{"compound": "trigonal Pb₅SnSe₃Te₃", "space_group": "P3m1", "method": "PBEsol", "remark": "without LO-TO splitting", "highest optical phonon frequency at Γ [cm⁻¹]": 139}
{"compound": "indium(III) phosphide (InP)", "method": "r2SCAN+rVV10", "K0 [GPa]": 71, "observed": "bulk modulus 71 GPa (from measured elastic constants)"}
{"compound": "orthorhombic Al₂CrS₄", "space_group": "Imma", "method": "r²SCAN", "K0 [GPa]": 90}
{"compound": "trigonal AgGeBi", "space_group": "P3m1", "system": "in the AuGeBi lattice", "method": "HSE06", "density of states N(E) averaged over approximately EF ± 0.2 eV [states/eV per atom]": 0.346, "⟨vF⟩ [10⁵ m/s]": 9.224}
{"compound": "phenacite-type germanium(IV) nitride", "method": "r²SCAN", "shear elastic modulus [GPa]": 88, "Young modulus [GPa]": 230, "observed": "Ge3N4 (γ, spinel, Fd-3m): shear modulus 141 GPa (nanoindentation)"}
{"compound": "monoclinic Rb₂SrZn₂S₄", "space_group": "C2/m", "method": "HLE16", "remark": "doubtful", "harmonic mean of the directional hole effective masses [m_e]": 1.477}
{"compound": "orthorhombic Hg₂TeI", "space_group": "Ima2", "method": "r2SCAN+rVV10", "mercury 5d occupation number per atom": 10, "occupied Hg 5d band center relative to the Fermi level [eV]": -7.25, "tellurium 5s occupation number per atom": 1.9, "occupied Te 5s band center relative to the Fermi level [eV]": -12.22, "tellurium 5p occupation number per atom": 4.5, "occupied Te 5p band center relative to the Fermi level [eV]": -3.65}
{"compound": "Cu2SiTe2Se", "space_group": "Cmc21", "system": "Ni on Cu's site", "method": "the study of a defect (r2SCAN, along one configuration coordinate)", "acceptor emission bandwidth at RT [eV]": 0.16}